Computed values

| Crystal | Symmetry | Case | Theory | Remark | Result | lab value |
|---|---|---|---|---|---|---|
| PbICl | P-62m | - | r2SCAN+rVV10 | - | calculated band-gap energy 2.40 eV | - |
| BeFeGaO4 | P21/m | - | r2SCAN+U | - | E_form -2.16 eV atom⁻¹ | - |
| NaTlCl4 | P4/nbm | - | r²SCAN | - | crystal density 3.50 g/cc; E_compound − E_competing phases 76 meV per atom; atomisation energy per atom 2.60 eV atom⁻¹ | - |
| bcc Rb | - | under biaxial strain of -1.6% in the (001) plane | r²SCAN | doubtful: the k-mesh, or the interpolation on it, may be too coarse | bulk resistivity at room temperature 5.1 uOhm cm | unstrained Rb (Im-3m): resistivity 12.5 μΩ cm (DC) |
| wurtzite InN | P63mc | -1% uniaxial strain along [0001] | PBEsol | - | C44 48.47 GPa; strain energy Es 0.835 meV per atom; uniaxial stress (+ tensile, − compressive) -1.683 GPa; Hill-averaged Poisson ratio 0.328; longitudinal sound speed in the polycrystalline material 5.488 km s⁻¹; shear sound speed (polycrystalline) 2.776 km s⁻¹ | InN (P63mc): C44 55 GPa (film, grazing-incidence inelastic x-ray scattering) |
| AlScIn2N4 | R-3m | - | LDA | - | harmonic average of the effective mass of holes over crystal directions 0.581 mₑ | - |
| CsMn2F6 | Imma | transition: Curie | r2SCAN+U fit to orders | - | Curie–Weiss temperature ΘCW from exchange parameters fitted to magnetic orderings 305 K; spin-wave bandwidth from exchange constants fitted to magnetic orderings 92 meV | - |
| Ti2Mn3Fe | P63/mmc | - | r²SCAN | - | E_form -0.10 eV atom⁻¹ | - |
| Li3W2N4 | R-3m | - | r²SCAN | - | crystal density 8.98 g/cc; atomisation energy per atom 5.21 eV atom⁻¹; total DOS at the Fermi energy 0.20 per eV per atom | - |
| NaRhGeO4 | Pnma | - | r²SCAN | - | crystal density 6.18 g/cc; E_compound − E_competing phases 28 meV per atom; atomisation energy per atom 4.66 eV atom⁻¹ | - |
| Tl3PbNbO5 | Cm | - | r2SCAN+rVV10 | - | E_form -1.65 eV atom⁻¹ | - |
| rutile IrO2 | - | under biaxial strain of -2.4% in the (001) plane | PBEsol | - | mean atomic volume 10.2 Å³/atom | unstrained IrO2 (P42/mnm): volume 10.68 Å³/atom (diffraction) |
| NdS | Fm-3m | - | CHGNet 0.3.0 (machine-learned potential) | - | mean atomic volume 23.8 Å³/atom | volume 23.33 Å³/atom (diffraction) |
| rutile SnO2 | P42/mnm | -2.4% biaxial strain in the (001) plane | PBEsol | - | C13 168.5 GPa; C33 404.9 GPa; C44 98.53 GPa; strain energy Es 13.62 meV per atom; average in-plane normal stress (+ tensile, − compressive) -7.408 GPa; Hill-averaged Poisson ratio 0.328 | unstrained SnO2 (P42/mnm): C13 155.5 GPa (single crystal), C33 449.6 GPa (single crystal), C44 103.1 GPa (single crystal, 300 K), Poisson's ratio 0.29 (single crystal, Voigt-Reuss-Hill average of ultrasonic elastic constants) |
| Na2PbTiO4 | Cm | - | r²SCAN | - | crystal density 4.88 g/cc; atomisation energy per atom 4.88 eV atom⁻¹ | - |
| TaW3 | Cmmm | - | PBE | - | E_form -0.06 eV atom⁻¹ | - |
| Ta6CN2 | P312 | neutral O interstitial, 27-atom cell | PBE | - | DOS within ~0.4 eV of EF 0.368 states/eV per atom | - |
| Na2SnCl6 | R3 | - | PBEsol | - | crystal density 2.58 g/cc | - |
| Cs3AlCl6 | Fm-3m | - | r2SCAN+rVV10 | - | calculated Eg^dir 5.45 eV | - |
| Ti4InAlN2 | P-3m1 | - | r²SCAN | - | E_form -1.24 eV atom⁻¹ | - |
| SrMoN2 | P63/mmc | - | PBE | - | crystal density 7.04 g/cc; atomisation energy per atom 5.23 eV atom⁻¹; total DOS at the Fermi energy 0.04 per eV per atom | - |
| Ti3TaNb4 | Im-3m | - | PBE | - | K0 148 GPa | - |
| MgMnAlO4 | Imma | - | r²SCAN | - | total magnetic moment per atom 0.00 μ_B/atom | - |
| Mg2Sb3(11-20) surface | P-3m1 | 7.2 Å thick | r²SCAN | - | vacuum work function 4.60 eV | - |
| CaCd3 | Pm-3m | - | PBEsol | - | phonon-limited resistivity along the most conductive direction at room temperature 15.91 uOhm cm; resistivity anisotropy ρ_max/ρ_min 1.00; resistivity of a square wire of width 8 nm at room temperature 24.8 uOhm cm | - |
| Al3PAs2 | P3m1 | under biaxial strain of +2% in the (10-10) plane | PBEsol | - | lowest zone-center optical phonon frequency (negative if imaginary) 66.31 cm-1; orientation-averaged phonon thermal conductivity at room temperature 43.51 W m-1 K-1; lattice thermal conductivity perpendicular to the c axis at room temperature 48.64 W m-1 K-1; c-axis lattice thermal conductivity at room temperature 33.23 W m-1 K-1; orientation-averaged phonon thermal conductivity at room temperature for isotopically pure material 43.51 W m-1 K-1 | - |
| Hg2GeF6 | P-1 | - | r2SCAN+rVV10 | - | E_form -2.13 eV atom⁻¹ | - |
| ZrTaC2 | R-3m | - | r2SCAN with the coupling to phonons | - | Sommerfeld constant γ from r2SCAN 4.05 mJ/(mol K²) | - |
| LiSi2N3 | Cmc21 | - | BEEF-vdW | - | E_form -1.11 eV atom⁻¹ | - |
| MgZn2O3 | P3m1 | - | RPBE | doubtful | harmonic average of the effective mass of holes over crystal directions 0.654 mₑ | - |
| B2S3 | R-3c | - | r²SCAN | - | total magnetic moment per atom 0.00 μ_B/atom | - |
| Te4O9 | R-3 | - | r2SCAN, of the electrons alone, at long wavelengths | - | birefringence 0.346; refraction index 2.157 | - |